Simulation summary

At the r²SCAN+D3(BJ) level, AlPSe3 (C2/m) shows a length of lattice vector a of 17.03 Å, a b of 3.457 Å, a unit-cell parameter c of 10.04 Å, a mass density of 3.822 g cm⁻³, an avg. NN distance rNN of 2.360 Å and a conventional unit cell angle β of 119.9 °.
At the r2SCAN level, Li2CuPdCl6 (P1) shows a conduction-band effective mass at 22° from the c axis of 3.9 m0, a conduction-band effective mass at 17° from [1−10] of 4.2 m0 and a conduction-band effective mass at 25° from [11−1] of 11 m0.
At the r²SCAN+rVV10 with HSE06 band edges level, a V_Ag center in Ag2CdGeTeSe3 (Cm) shows a trap level Et − Ev (0/1−) of 0.03 eV and a trap depth Ec − Et (0/1−) of 0.66 eV.
At the r2SCAN level, TbV4Fe8(101) (I4/mmm) (top layer Fe, then V) shows a vacuum work function of 4.21 eV.
At the r2SCAN level, Ti8C4Bi (C2/m) shows a Vzz at the Bi nucleus of 46.6 ×10²¹ V/m², a Bi quadrupolar asymmetry parameter ηQ of 0.13, a magnitude of e²qQ/h at the Bi site of 475 MHz and a max. NQR freq. (Bi) of 79.1 MHz.
According to r2SCAN, CaAg5SbO6 (P-31c) has an electronic contribution to the dielectric constant of 6.05, an ionic dielectric constant of 5.16, a refractive index of 2.46, a double refraction of 0.045, a normal-incidence reflectance below the band gap of 0.178 and an electronic dipole polarizability of 28.0 Å³ per formula unit.
At the r2SCAN level, BaI2·2H2O (C2/c) shows an average Bader volume per Ba atom of 27.0 Å^3, an average Bader volume per O atom of 17.3 Å^3, an average Bader volume per H atom of 2.5 Å^3 and an average Bader volume per I atom of 49.1 Å^3.
When Ca(OH)2 (P-3m1) is measured, the volume is 10.96 Å³/atom (diffraction). According to r2SCAN, Ca(OH)2-II has a volume of 9.5 Å^3/atom.
According to r2SCAN, AgSeS (R3m) has a T_lum (film thickness 10 nm) of 73 %, a hyperbolic spectral bandwidth Δ(ħω) of 0.00 eV and a mean imaginary part of the interband dielectric function from 800 to 2500 nm of 5.3.
Experiment gives undoped AgGaTe2 (I-42d) a band gap of 1.36 eV. At the r²SCANh level, a Li_Ag center in AgGaTe2 (I-42d) (1 in 8) shows a calculated widest gap in the density of states around EF of 1.412 eV and a calculated HOMO-LUMO energy gap ΔEHL of 1.412 eV.
According to HSE06, Mg3CaO4 (Pmmm) has a calculated lowest direct bandgap of 5.712 eV.
According to r2SCAN, Nb4Co4Si7 (I4/mmm) has a spectral bandwidth of optical hyperbolicity of 0.00 eV, a minimum plasma energy over polarizations of 2.14 eV, a median-to-maximum ratio of the plasma frequencies along the three principal axes of 0.75, a luminous transmittance in daylight (200 nm film) of 0.00 % and a −ε1/ε2 at 555 nm of 0.00.